Q: What does r2SCAN give for ZrFe2Si2 in I4/mmm (no spin)?
A: The average volume per atom is 13.6 Å³/atom.

Task: estimate the r2SCAN+rVV10 result for Cs$_{2}$PoSe$_{3}$ in Cm.
Answer: E$_{hull}$ (compound itself excluded from the hull) 15 meV/atom

Q: What does r2SCAN give for Ca$_{2}$Mn$_{3}$Sb$_{2}$O$_{12}$ in R3 (remark: the magnetic order is undecided)?
A: The magnetisation μ$_{0M}$ is 0.00 T and the E(lowest non-FM order) − E(FM) is -15.5 meV per magnetic atom.

Q: What does r2SCAN+rVV10 give for KHf$_{3}$Bi$_{5}$ in P6$_{3}$/mcm?
A: The net magnetic moment μ is 0.00 Bohr magnetons per atom.

Q: What does r2SCAN give for Hf2Ti2Nb3H in I-4m2?
A: The formation enthalpy is -0.02 eV per atom.

Q: What does r2SCAN give for Cs3K4I in R-3m?
A: The site magnetic moment (max.) is 0.06 Bohr magnetons, the magnetisation μ$_{0M}$ is 0.00 T and the abs(P(E$_{F}$)) is 0.0 %.

Q: What does PBEsol give for fcc Ca in Fm-3m?
A: The average volume per atom is 40.6 Å³/atom.
When it is measured, the volume is 43.93 Å³/atom (298 K, diffraction).

Q: What does r2SCAN give for HgThF$_{6}$ in P2$_{1}$/m?
A: The formation enthalpy is -3.38 eV per atom.

Task: estimate the r2SCAN result for LiAsSe$_{2}$ in Pca2$_{1}$.
Answer: net magnetic moment μ 0.00 Bohr magnetons per atom

Q: What does r2SCAN give for the (2 1 1) La$_{3}$Al surface in Pm-3m?
A: The surface energy is 0.89 J/m2.

Q: What does r2SCAN give for Na$_{2}$AgZrO$_{4}$ in C2/m?
A: The average volume per atom is 12.6 Å³/atom.

Task: estimate the EAM (force field) result for TiAgAl2 in P-6m2 (remark: doubtful: it relaxed to a cell whose proportions differ from the given one's by over 8%).
Answer: lowest Γ-point phonon frequency excluding acoustic modes (imaginary reported as negative) 45.47 cm-1

Q: What does PBEsol give for zinc-blende GaP in F-43m?
A: The orientation-averaged phonon thermal conductivity at 300 K is 102.1 W/(m K) and the average lattice thermal conductivity of the isotopically pure crystal at 300 K is 114.2 W/(m K).
When it is measured, the thermal conductivity is 0.8 W/(cm K).

Q: What does HSE06@PBE give for HfSiC$_{2}$ in P3m1 (under an applied pressure of 4 GPa)?
A: The calculated band gap is 1.92 eV.

Task: estimate the r2SCAN result for barium sulphide in P6$_{3}$/mmc.
Answer: electron density-of-states effective mass 1.23 m₀, lightest principal electron mass 0.46 m₀, largest principal value of the conduction-band effective mass tensor 0.58 m₀, CB to CB+1 separation ΔE at the CBM k-point 0.53 eV, hole density-of-states effective mass 0.96 m₀ and effective hole mass m$_{h}$* along the direction of smallest mass 0.47 m₀

Q: What does HSE06@PBE give for InAl$_{2}$P$_{2}$N in I-4m2?
A: The calculated minimum direct band gap is 1.167 eV.

Task: estimate the r2SCAN+rVV10 result for RbCd$_{4}$Bi$_{2}$As in R-3m.
Answer: average volume per atom 30.9 Å³/atom

Q: What does r2SCAN+rVV10, from the Fermi surface give for BaAuSi in P6$_{3}$/mmc?
A: The direction-averaged plasma frequency is 4.64 eV.

Task: estimate the MACE-MPA-0 (machine-learned potential) result for NaCl-type scandium antimonide (-1% (110) biaxial strain).
Answer: lowest Γ-point phonon frequency excluding acoustic modes (imaginary reported as negative) 196.7 cm-1

Task: estimate the LDA result for Al2BAs3 in I-4m2 (-1% biaxial strain in the (110) plane).
Answer: calculated minimum direct band gap 0.727 eV

Q: What does HSE06 give for the barium lead cerium oxide Ba2PbCeO6 in I4/m?
A: The calculated E$_{g}$ (direct) is 3.76 eV.

Task: estimate the r2SCAN+rVV10 result for Ar$_{2}$Hg in P-3m1.
Answer: crystallographic density D$_{x}$ 4.69 g/cm^3, E$_{hull}$ (compound itself excluded from the hull) 97 meV/atom and energy of cohesion 0.22 eV per atom

Q: What does PBEsol give for wurtzite AlN in P63mc (+3% uniaxial strain along [1-100])?
A: The unit-cell edge length a is 3.178 Å, the unit-cell edge length c is 4.948 Å, the crystallographic density D$_{x}$ is 3.207 g/cm^3, the average nearest-neighbor distance is 1.900 Å, the shortest Al nearest-neighbour distance is 1.900 Å and the longest Al bond length in the first coordination shell is 1.913 Å.
Measurements on unstrained AlN (2H, P63mc) find a density of 3.26 g/cm³. Measurements on unstrained AlN (P63mc) find a = 3.112, c = 4.982 Å (300 K).

Q: What does r2SCAN+rVV10 give for Ba$_{3}$Pb$_{5}$S$_{8}$ in P1?
A: The average volume per atom is 29.3 Å³/atom.

Task: estimate the an independent-particle absorption spectrum (r2SCAN, shifted to HSE06's gap) result for RbCuO in I4/mmm.
Answer: ion-clamped dielectric constant within the independent-particle approximation (IPA) 3.47, long-wavelength birefringence in the independent-particle approximation 0.116, long-wavelength refractive index (IPA) 1.86, Abbe number 12.8 and calculated offset of the absorption edge above E$_{g}$ 0.34 eV

Task: estimate the r2SCAN result for rock-salt potassium bromide in Fm-3m.
Answer: electron effective mass 0.39 m₀
In the lab, it shows an electron mass of 0.7 m_e (polaron mass, low temperature, cyclotron resonance).

Q: What does optB86b-vdW give for LiSrAs in Pnma?
A: The average volume per atom is 22.8 Å³/atom.
As measured, it has a volume of 23.13 Å³/atom (295 K, diffraction).

Q: What does PBEsol give for NiAgRu$_{2}$ in I4/mmm?
A: The elastic modulus C$_{13}$ is 196.1 GPa, the elastic modulus C$_{33}$ is 293.5 GPa, the elastic modulus C$_{44}$ is 115.2 GPa, the isotropically averaged Drude plasma energy is 6.162 eV, the intraband plasma frequency ω$_{p}$ (E ∥ ab) is 6.863 eV and the unscreened plasma frequency along c is 4.441 eV.

Q: What does r2SCAN give for Mn6Fe3Se10 in C222?
A: The average volume per atom is 24.6 Å³/atom.

Task: estimate the PBEsol result for ordered YTa$_{0.5}$Nb$_{0.5}$O$_{4}$ in P2 (superlattice with 1/1 periodicity).
Answer: direction-averaged hole mass m$_{h}$ (harmonic mean) 1.753 m₀

Task: estimate the r2SCAN result for Cs$_{3}$BaHTe$_{2}$ in I4mm.
Answer: average volume per atom 42.2 Å³/atom

Task: estimate the r2SCAN+rVV10 result for Ba$_{2}$CuO$_{2}$Br in R3m.
Answer: net magnetic moment μ 0.00 Bohr magnetons per atom